DFT results

ordered Cd0.5Zn0.5S [P-4m2], under biaxial strain of +2.4% in the (001) plane by PET-OMAD-S+D3(BJ) (machine-learned potential) => volume 22 Å³/atom
ZrIr4Be [P4/mmm] by r2SCAN meta-GGA => volume 14 Å³/atom
BaHgGeSe4 [I-4] by DFT (PBE) => volume 31 Å³/atom; vs expt.: BaHgGeSe4 (Ama2): volume = 29.65 Å³/atom (153 K, diffraction)
AlB2-type HfB2 [P6/mmm], -0.8% uniaxial strain along [0001] by DFT (PBEsol) => volume 10 Å³/atom; vs expt.: unstrained HfB2 (P6/mmm): volume = 9.90 Å³/atom (diffraction)
MgZn2-type YTc2 by r2SCAN meta-GGA => volume 18 Å³/atom; vs expt.: volume = 18.43 Å³/atom (diffraction)
CaMgTi2O6 [P2_1/m] by r2SCAN meta-GGA => volume 11 Å³/atom
CuAu-I-type GaSb0.5As0.5 by DFT (PBE) => volume 27 Å³/atom
nickeline (NiAs) [P63/mmc], -2% biaxial strain in the (0001) plane by DFT-LDA => volume 13 Å³/atom; vs expt.: unstrained NiAs (P63/mmc): volume = 14.07 Å³/atom (diffraction)
WI4F2 [C2/m], spin-restricted by rev-vdW-DF2 => volume 30 Å³/atom
NaReN2 [P6_3/mmc] by r2SCAN meta-GGA => volume 10 Å³/atom
Fe2GaO4 [Imma] by r2SCAN+U => volume 11 Å³/atom
In4SiP [P-3m1] by DFT (PBEsol) => volume 23 Å³/atom
B2NAs [P-4m2], under biaxial strain of +2% in the (001) plane by DFT (PBEsol) => volume 10 Å³/atom
HfNi3Au2 [Pmn2_1] by r2SCAN meta-GGA => volume 14 Å³/atom
ordered Na0.625Li0.375NbO3 [R3] by r2SCAN meta-GGA => volume 12 Å³/atom
Ba2VO4 [I4/mmm] by r2SCAN+U => volume 15 Å³/atom
Ge-I by DFT-LDA => volume 22 Å³/atom; vs expt.: volume = 22.64 Å³/atom (298 K, diffraction)
Y2C [R-3m], +3% uniaxial strain parallel to [0001] by r2SCAN meta-GGA => volume 24 Å³/atom; vs expt.: unstrained Y2C (R-3m): volume = 22.71 Å³/atom (diffraction)
Na2S [Cmce] by r2SCAN meta-GGA => volume 22 Å³/atom; vs expt.: Na2S (Fm-3m): volume = 23.39 Å³/atom (diffraction)
MnOsAl [P-1] by r2SCAN meta-GGA => volume 14 Å³/atom
CsAsF4 [P2_1] by r2SCAN meta-GGA => volume 21 Å³/atom; vs expt.: volume = 21.10 Å³/atom (diffraction)
epsilon-FeSi [P2_13], at a pressure of 8 GPa by DFT (PBEsol) => volume 10 Å³/atom
ordered Sc0.5In0.5N [R3m], +1.5% uniaxial strain parallel to [11-20] by PET-OMat-S (machine-learned potential) => volume 15 Å³/atom
β-CsBiS2 by r2SCAN+rVV10 => volume 33 Å³/atom